the Zr-Pd-Zn compound Zr8Pd3Zn (No. 123) was studied in r2SCAN, where its reflectance (450 nm) equals 60 %, its reflectance (550 nm) equals 60 %, its reflectance (633 nm) equals 62 % and its reflectance (650 nm) equals 62 %.

the Hf-Zr-Ir compound HfZr2Ir3 (No. 71) was studied in r2SCAN, where its shear modulus equals 79.0 GPa, its Young's modulus equals 210 GPa, its Poisson ratio equals 0.33, its density equals 14.3 g/cm³, its hydrostatic bulk modulus equals 203 GPa and its universal anisotropy index equals 0.50.

Within r2SCAN, BeCd4S5 (I-4) (+1.5% biaxial strain in the (001) plane) is found to have a computed band gap of 1.96 eV.

Within r2SCAN, MnO (P42/mmc) (remark: not the ground state) is found to have a volume of 11.8 Å³ per atom. Measurements on MnO (Fm-3m) find a volume of 10.97 Å³/atom (diffraction).

yttrium iridium silicide (YIr3Si2) (No. 191) was studied in r2SCAN, where its states at Fermi level with spin-orbit coupling equals 0.31 per eV per atom and its cohesive energy with spin-orbit coupling equals 6.41 eV/atom.

Within r2SCAN+rVV10 shifted to the HSE06 gap, the Sr-Ca-Cd-Bi compound SrCaCdBi2 (No. 36) is found to have a computed onset above band gap of 0.26 eV, an onset of direct absorption at 10 per μm of 1.69 eV, a direct absorption at 589 nm of 21 per μm and an efficiency of an ideal solar cell 0.5 μm thick by direct absorption of 8.8 %.

the La-Co-Ru compound La6CoRu2 (No. 14) was studied in r2SCAN, where its plasma frequency equals 1.97 eV, its rms Fermi velocity equals 2.32 ×10⁵ m/s, its resistivity times mean free path equals 32.0 ×10⁻¹⁶ Ω m², its lowest plasma frequency equals 1.76 eV, its highest plasma frequency equals 2.14 eV and its resistivity times mean free path along best axis equals 28.0 ×10⁻¹⁶ Ω m².

Within r2SCAN, Sc5Bi3N (P63/mcm) is found to have an elastic constant (C11) of 109 GPa, an elastic constant (C12) of 48.5 GPa, an elastic constant (C13) of 43.8 GPa, an elastic constant (C33) of 156 GPa and an elastic constant (C44) of 41.6 GPa.

strontium gold aluminum arsenide (SrAu5Al2As) (No. 1) was studied in r2SCAN, where its energy of formation equals -0.51 eV per atom.

The neutral V_Ag defect (site 2 of 2) in Ag3Ni3TeO8 (No. 12) (supercell size: 30 atoms) was studied in r2SCAN, where its mean outward shift of the defect site's first shell of neighbours equals -0.023 Å and its largest shift of a host atom equals 0.159 Å.

The In_Cd defect in Mg2Cd2Te3Se (No. 5) was studied in r2SCAN+rVV10 with HSE06 band edges (remark: further charges may be stable), where its unpaired electrons (charge +1) equals 0.00 and its unpaired electrons (charge 0) equals 1.

Within r2SCAN, the V-W-Al compound V5WAl2 (No. 115) is found to have a states at the Fermi level per eV per atom of its element (V 3d) of 1.39, a states at the Fermi level per eV per atom of its element (W 5d) of 0.65 and a states at the Fermi level per eV per atom of its element (Al 3p) of 0.27.

A nearest-neighbor C_O–As_Si pair in quartz (SiO2) (No. 154) was studied in PBE0 (remark: As_Si–C_O(+1) can rearrange into a lower defect; As_Si–C_O can rearrange into a lower defect), where its transition level above valence band (+1/0) equals 3.39 eV.

AmVS3 (Pnma) was studied in HSE06, where its computed least direct gap equals 0.48 eV.

The Mo_Nb defect in potassium niobium selenide (K3NbSe4) (No. 62) was studied in r2SCAN+rVV10 with HSE06 band edges, where its zero phonon line (electron capture at charge +1) equals 1.36 eV, its relaxation energy (electron capture at charge +1) equals 0.39 eV, its mean phonon energy (electron capture at charge +1) equals 23 meV, its lower bound on the Huang Rhys factor (electron capture at charge +1) equals 17.4, its classical barrier to nonradiative capture (electron capture at charge +1) equals 0.59 eV and its emission peak if radiative (electron capture at charge +1) equals 0.96 eV.

amorphous lanthanum silicon aluminum oxide (Si/(La+Si+Al) = 0.3, Al/(La+Si+Al) = 0.11) was studied in r2SCAN+rVV10 (remark: a learned potential made the glass), where its harmonic heat capacity (500 K) equals 0.482 J/(g K) and its harmonic heat capacity (600 K) equals 0.500 J/(g K).

Within r2SCAN+SOC, CB electrons in aluminum bismuth antimonide (Al2BiSb) (No. 122) (remark: The undoped crystal's own electrons and holes change the coefficient by 10 μV/K or more up to 10¹⁸ per cm³ at 900 K, and the second set's often at heavier doping and lower temperature too. Those values hang on the gap, and on giving electrons and holes the same relaxation time. r2SCAN usually makes a gap too narrow. HSE06 gives these bands a gap of 0.86 eV) is found to have a Seebeck coefficient at 900 K (doping 1e+18 per cm³) of -539 μV/K, a Seebeck coefficient at 900 K (doping 1e+19 per cm³) of -446 μV/K, a Seebeck coefficient at 900 K (doping 1e+20 per cm³) of -268 μV/K and a Seebeck coefficient at 900 K (doping 1e+21 per cm³) of -117 μV/K.

lithium lead oxide (Li4Pb3O8) (No. 166) was studied in r2SCAN, where its nearest neighbours (Li–O) equals 1.86 Å, its nearest neighbours (Pb–O) equals 2.18 Å and its nearest neighbours (Li–Li) equals 2.21 Å.

Ba2Pd6GeTe (No. 12) was studied in r2SCAN, where its mean Bader basin volume (Ba) equals 26.8 Å³, its mean Bader basin volume (Pd) equals 21.8 Å³, its mean Bader basin volume (Ge) equals 17.2 Å³ and its mean Bader basin volume (Te) equals 28.1 Å³.

Within r2SCAN, titanium bismuth nitride (Ti3BiN) (No. 63) is found to have an energy of formation of -0.92 eV per atom.

Within r2SCAN, Cu8ZnAl4 (Pmm2) is found to have a permittivity at 633 nm (ε1) of -14 and a permittivity at 633 nm (ε2) of 22.

Tl4MnI7 (P21/m) was studied in r2SCAN+U+rVV10, where its electrons per atom (filled shells, Tl 6s) equals 1.9, its band centre from the Fermi level (filled shells, Tl 6s) equals -4.47 eV, its electrons per atom (filled shells, Tl 6p) equals 1.1, its electrons per atom (filled shells, Mn 3d) equals 5.2, its band centre from the Fermi level (filled shells, Mn 3d) equals -4.45 eV and its electrons per atom (filled shells, I 5p) equals 5.3.

yttrium platinum copper germanide (Y2Pt4CuGe3) (No. 115) was studied in r2SCAN, where its nearest neighbours (Pt–Ge) equals 2.38 Å, its nearest neighbours (Pt–Cu) equals 2.49 Å and its nearest neighbours (Y–Pt) equals 3.19 Å.

Within r2SCAN, scandium zinc arsenide (Sc2ZnAs) (No. 38) is found to have a plasma frequency of 3.34 eV, a rms Fermi velocity of 3.66 ×10⁵ m/s, a resistivity times mean free path of 16.6 ×10⁻¹⁶ Ω m², a lowest plasma frequency of 2.46 eV, a highest plasma frequency of 4.34 eV and a resistivity times mean free path along best axis of 9.81 ×10⁻¹⁶ Ω m².

The Co_Zn defect in ZnTaO3F (No. 2) (at the defect's most favorable μ limit) was studied in r2SCAN with HSE06 band edges (remark: further charges may be stable), where its formation energy with Fermi level at valence band top (charge +3) equals -3.34 eV, its formation energy with Fermi level at valence band top (charge +2) equals -2.74 eV, its formation energy with Fermi level at valence band top (charge +1) equals -1.99 eV, its formation energy with Fermi level at valence band top (charge 0) equals 0.25 eV, its formation energy with Fermi level at valence band top (charge -1) equals 5.06 eV and its formation energy with Fermi level at valence band top (charge -2) equals 10.66 eV.

amorphous silicon calcium titanium boron oxide (Ca/(Si+Ca+Ti+B) = 0.16, Ti/(Si+Ca+Ti+B) = 0.15, B/(Si+Ca+Ti+B) = 0.11) was studied in r2SCAN+rVV10 (remark: a learned potential made the glass; the cells have voids), where its electronic dielectric constant equals 2.60 and its static dielectric constant equals 6.54.

Within r2SCAN, Sr8Ca2Mg (C2/m) is found to have a mean Bader basin volume (Sr) of 43.1 Å³, a mean Bader basin volume (Ca) of 64.3 Å³ and a mean Bader basin volume (Mg) of 69.0 Å³.

Within r2SCAN+rVV10, Ti(SO4)2·2H2O (No. 14) is found to have an energy of formation of -1.65 eV per atom.

Within r2SCAN, OsSbTe (P21/c) is found to have a computed least direct gap with spin-orbit coupling of 1.18 eV.

The V_Se defect in cadmium beryllium selenide (Cd3BeSe4) (No. 215) (at the defect's most favorable μ limit) was studied in r2SCAN+rVV10 with HSE06 band edges, where its formation energy with Fermi level at valence band top (charge +2) equals -0.51 eV, its formation energy with Fermi level at valence band top (charge +1) equals 0.70 eV, its formation energy with Fermi level at valence band top (charge 0) equals 0.97 eV, its formation energy with Fermi level at valence band top (charge -1) equals 3.67 eV and its formation energy with Fermi level at valence band top (charge -2) equals 6.02 eV.

thallium oxide (Tl2O) (No. 166) was studied in r2SCAN+rVV10, where its rms displacement at 298 K (Tl, c) equals 0.136 Å, its rms displacement at 298 K (Tl, perpendicular to c) equals 0.125 Å, its rms displacement at 298 K (O, c) equals 0.167 Å and its rms displacement at 298 K (O, perpendicular to c) equals 0.135 Å.

the Ba-Sr-In-Bi compound Ba2SrIn2Bi4 (No. 12) was studied in r2SCAN+rVV10, where its volume equals 36.0 Å³ per atom.